{"formula": "CaIrIn2Al2", "sg": "Pmma", "xc": "r2SCAN", "density of states at the Fermi level with spin-orbit coupling [per eV per atom]": 0.21}
{"formula": "monoclinic sodium lanthanum iodide (Na3LaI6)", "sg": "C2", "xc": "r2SCAN+rVV10", "convex hull distance ΔE_hull [meV atom⁻¹]": 32, "E_coh [eV atom⁻¹]": 3.19, "volumetric mass density [g/cc]": 4.13, "formation energy with SOC [eV atom⁻¹]": -1.545}
{"formula": "rhombohedral sodium protactinium sulfide (NaPaS3)", "sg": "R-3", "xc": "r2SCAN + spin-orbit coupling", "valence-band spin splitting [meV]": 0.00, "coefficient α of the SOC-induced valence-band spin splitting [eV Å]": 0.00, "magnitude of the conduction-band spin splitting [meV]": 0.00, "spin-splitting parameter α of the conduction band [eV Å]": 0.00}
{"formula": "rhombohedral iron aluminum fluoride (FeAlF6)", "sg": "R-3", "case": "(01-12) face, terminated by F over 2 F", "xc": "r2SCAN+U", "on-site magnetic moment μ of the outermost Fe atoms [μ_B]": 4.03}
{"formula": "orthorhombic Li2CdGeS4", "sg": "Pmn2_1", "xc": "r2SCAN", "wavenumber of the highest-lying longitudinal polar phonon [cm⁻¹]": 438}
{"formula": "monoclinic IrSbP", "sg": "P2_1/c", "case": "arsenic incorporated on the phosphorus sublattice, in the growth regime where the defect forms most readily", "xc": "r2SCAN with HSE06 band edges", "defect formation energy with E_F halfway between the VBM and CBM [eV]": 0.09}
{"formula": "hexagonal intermetallic Ca5Ga5Sn", "sg": "P-6m2", "xc": "r2SCAN", "volume [Å³ per atom]": 24.1}
{"formula": "orthorhombic strontium ferrate(IV)", "sg": "C222_1", "xc": "r2SCAN+U", "calculated E_gap [eV]": 0.16, "experiment": "SrFeO3 (Pm-3m): band gap = 0.0 eV (film, ellipsometry)"}
{"formula": "rhombohedral Sc8AsSe4S3", "sg": "R-3m", "xc": "r2SCAN", "unscreened plasma energy of the conduction electrons [eV]": 3.65, "minimum Drude plasma frequency over polarization directions [eV]": 2.88, "lowest plasmon energy [eV]": 18.75, "plasmonic quality factor −ε_1/ε_2 at 633 nm": 0.71, "solar absorptivity of the opaque material [%]": 47, "visible transmittance T_vis at a film thickness of 10 nm [%]": 69}
{"formula": "tetragonal intermetallic MnGaSn", "sg": "I4/mmm", "xc": "r2SCAN", "root-mean-square displacement of manganese along the c axis at 298 K [angstrom]": 0.087, "square root of the mean-square displacement (MSD) of Mn along an axis normal to c at 298 K [angstrom]": 0.094, "root-mean-square displacement of gallium along the c axis at 298 K [angstrom]": 0.090, "square root of the mean-square displacement (MSD) of Ga along an axis normal to c at 298 K [angstrom]": 0.100, "root-mean-square displacement of tin along the c axis at 298 K [angstrom]": 0.081, "square root of the mean-square displacement (MSD) of Sn along an axis normal to c at 298 K [angstrom]": 0.096}
{"formula": "trigonal barium scandium tantalum oxide (Ba3Sc2TaO9)", "sg": "P-3m1", "xc": "r2SCAN", "electric field gradient V_zz at Sc [×10²¹ V/m²]": -0.26, "asymmetry parameter of the electric field gradient at Sc": 0.00, "magnitude of C_Q(Sc) [MHz]": 1.39, "max. NQR freq. (Sc) [MHz]": 0.298, "electric field gradient V_zz at Ta [×10²¹ V/m²]": 0.42, "asymmetry parameter of the electric field gradient at Ta": 0.00}
{"formula": "FeCr2SeS3", "sg": "Cm", "case": "at 600 K", "xc": "r2SCAN", "lattice thermal conductivity along the a axis [W m⁻¹ K⁻¹]": 1.1, "lattice contribution to the b-axis thermal conductivity [W m⁻¹ K⁻¹]": 2.0, "phonon thermal conductivity parallel to c [W m⁻¹ K⁻¹]": 1.6}
{"formula": "2H-NbTe2", "sg": "P63/mmc", "xc": "r2SCAN+rVV10", "stiffness coefficient c11 [GPa]": 105, "stiffness coefficient c12 [GPa]": 33.8, "stiffness coefficient c13 [GPa]": 13.0, "stiffness coefficient c33 [GPa]": 31.0, "stiffness coefficient c44 [GPa]": 13.3}
{"formula": "rhombohedral magnesium gallium selenide", "sg": "R-3m", "xc": "r2SCAN+rVV10", "per-axis rms displacement of Mg atoms from equilibrium at 0 K [angstrom]": 0.062, "per-axis rms displacement of Ga atoms from equilibrium at 0 K [angstrom]": 0.045, "per-axis rms displacement of Se atoms from equilibrium at 0 K [angstrom]": 0.045}
{"formula": "ZrTcO4", "sg": "P-421m", "xc": "r2SCAN", "largest altermagnetic band splitting [eV]": 0.43, "average altermagnetic spin splitting [eV]": 0.100, "energy of the lowest non-altermagnetic order relative to the lowest altermagnetic order [meV per magnetic atom]": 0.8}
{"formula": "monoclinic magnesium cadmium selenide (Mg2CdSe3)", "sg": "Cc", "case": "holes", "xc": "HSE06 + spin-orbit coupling", "Seebeck coefficient (1e+18 cm⁻³ doping, 600 K) [uV/K]": 668, "Seebeck coefficient (1e+19 cm⁻³ doping, 600 K) [uV/K]": 470, "Seebeck coefficient (1e+20 cm⁻³ doping, 600 K) [uV/K]": 277, "Seebeck coefficient (1e+21 cm⁻³ doping, 600 K) [uV/K]": 111}
{"formula": "tetragonal terbium rhenium silicide (Tb2Re3Si5)", "sg": "P4/mnc", "xc": "r2SCAN", "shear modulus of elasticity [GPa]": 96.6, "E [GPa]": 245, "negative ratio of transverse to axial strain": 0.27, "volumetric mass density [g/cc]": 10.2, "inverse volume compressibility [GPa]": 172, "universal anisotropic index": 0.14}
{"formula": "hexagonal intermetallic Ca3RhIn3Sn2", "sg": "P-62m", "xc": "r2SCAN", "electric field gradient V_zz at Ca [×10²¹ V/m²]": 0.65, "asymmetry parameter of the electric field gradient at Ca": 0.73, "magnitude of C_Q(Ca) [MHz]": 0.641, "max. NQR freq. (Ca) [MHz]": 0.129, "electric field gradient V_zz at Rh [×10²¹ V/m²]": 2.64, "asymmetry parameter of the electric field gradient at Rh": 0.00}
{"formula": "tetragonal cesium barium chromium fluoride (CsBa2Cr2F11)", "sg": "I4/mmm", "case": "(103) face, terminated by a half-occupied layer of F over 2 F, from the bulk band edges", "xc": "HSE06", "surface IP [eV]": 7.65}
{"formula": "monoclinic Lu(OH)2Cl", "sg": "P2_1/m", "xc": "r2SCAN+rVV10", "dE_g/dP [meV/GPa]": -5.9, "calculated ∂E_g/∂(ln V) [eV]": 0.36, "calculated logarithmic volume derivative of the minimum direct bandgap [eV]": 0.36, "inverse volume compressibility [GPa]": 61.2}
{"formula": "orthorhombic cesium sodium titanium oxide (CsNaTiO3)", "sg": "Cmcm", "xc": "r2SCANh", "volume [Å³ per atom]": 15.7}
{"formula": "monoclinic CsCO3", "sg": "P2_1/c", "xc": "HSE06", "calculated smallest direct band-gap energy E_g,dir [eV]": 6.53, "calculated band gap with SOC [eV]": 6.48}
{"formula": "monoclinic rubidium cadmium neptunium sulfide (Rb2CdNp3S8)", "sg": "Cm", "xc": "r2SCAN+rVV10", "band center ε_5f − E_VBM of occupied Np states [eV]": -0.79, "3p orbital population per S atom (occupied states)": 4.6, "band center ε_3p − E_VBM of occupied S states [eV]": -2.04}
{"formula": "monoclinic CeSe2Br2", "sg": "C2/m", "xc": "r2SCAN+rVV10", "upper limit of the phonon spectrum [cm⁻¹]": 317, "frequency of the uppermost LO branch as q → 0 [cm⁻¹]": 314, "first moment of the normalized phonon density of states [cm⁻¹]": 117, "Debye temperature from the first moment of the phonon density of states [K]": 225, "width of the largest phonon bandgap [cm⁻¹]": 103, "ZPE [meV atom⁻¹]": 21.8}
{"formula": "trigonal cesium rubidium silver telluride (CsRbAg2Te2)", "sg": "P-3m1", "case": "with the lattice vectors of CsKAg2Te2", "xc": "r2SCAN", "calculated E_gap [eV]": 1.01}
{"formula": "Al-terminated LiAlO2(101)–Al3Sc(111) interface", "xc": "r2SCAN+rVV10", "remark": "this method failed a lab check: a work of adhesion's change between two substrates", "work of interfacial separation per unit area [J m⁻²]": 1.58, "min(W_sep, 2γ_metal) [J m⁻²]": 1.58, "equilibrium contact angle [°]": 87.1}
{"formula": "tetragonal intermetallic Zr7RhCdIn", "sg": "P4/mmm", "xc": "PBEsol", "volume [Å³ per atom]": 20.5}
{"formula": "monoclinic thallium dysprosium sulfide (TlDy6S4)", "sg": "C2/m", "case": "(131) face", "xc": "r2SCAN", "remark": "on (131), next to Dy", "E_a(NH3* dissociation, r2SCAN) [eV]": 0.82, "DFT-r2SCAN transition-state energy for bond cleavage in NH3 [eV]": -0.148, "DFT-r2SCAN energy of side-by-side NH3 dissociation products [eV]": -2.53}
{"formula": "triclinic CuNiP2O7", "sg": "P-1", "xc": "r2SCAN+U", "convex hull distance ΔE_hull [meV atom⁻¹]": 0.0, "volumetric mass density [g/cc]": 4.20}
{"formula": "TbAsO4(110) (I4_1/amd)/InGaN2(100) (Pmc2_1) [wurtzite (11-20)]", "xc": "r2SCAN+rVV10", "interface separation energy [J m⁻²]": 0.817, "shortest interatomic distance across the interface [angstrom]": 1.90, "interfacial dipole shift [eV]": 0.332}
{"formula": "rhombohedral palladium antimonide (Pd8Sb3)", "sg": "R-3c", "xc": "r2SCAN", "Pd–Sb nearest-neighbor distance [angstrom]": 2.61}
{"formula": "triclinic zirconium palladium nitride (Zr6PdN)", "sg": "P-1", "xc": "r2SCAN", "abs. cross section per particle volume (small sphere in water, 400–700 nm) [μm²/μm³]": 15, "abs. cross section per particle volume (small sphere in water, 700–1350 nm) [μm²/μm³]": 5.0}